Calculated properties

InV2 (space group No. 139), +3% [001] uniaxial strain | HISS | calculated band-gap energy 0.00 eV
Cd2PbSrTe4 (space group No. 10) | r2SCAN | calculated band-gap energy 0.21 eV
NiP4O11 (space group P-1) | HSE06 | calculated band-gap energy 5.87 eV
AgAl2CuO4 (space group No. 187) | GW (G₀W₀@PBE) | calculated band-gap energy 1.95 eV
Ta1.5Ru0.5O5 (space group C2/c), random alloy | HSE06 | calculated band-gap energy 2.20 eV
MgS (space group F-43m) | DD-r2SCANH | calculated band-gap energy 5.69 eV
S4Se2TaV2 (space group No. 156) | HSE06 | calculated band-gap energy 0.00 eV
SrO2 (strontium dioxide) (space group No. 148) | DD-RSH-CAM with spin-orbit coupling | calculated band-gap energy 6.37 eV
IInTe (space group No. 31) | HSE06 | calculated band-gap energy 2.31 eV
CeH2Cl (space group P-3m1) | r2SCAN+rVV10 | calculated band-gap energy 0.58 eV
SbSc3Te3 (space group No. 221) | r2SCAN+rVV10 | calculated band-gap energy 0.00 eV
Al2O5Si (space group No. 141) | DD-r2SCANH | calculated band-gap energy 9.70 eV; vs observed: Al2O5Si (Pnma): band gap = 9.1 eV (single crystal, XPS valence edge plus core-level electron energy loss onset)
Hf8C3N4 (space group C2/m) | HSE06 | calculated band-gap energy 0.00 eV
MnPd8 (space group No. 139), opposite spins on successive (001) layers | HSE06 | calculated band-gap energy 0.00 eV
NiWO4 (space group P2/c) | HSE06 | calculated band-gap energy 4.09 eV; vs observed: band gap = 2.97 eV (wolframite)
Br6OsRb (space group No. 166) | r2SCAN+rVV10 | calculated band-gap energy 0.65 eV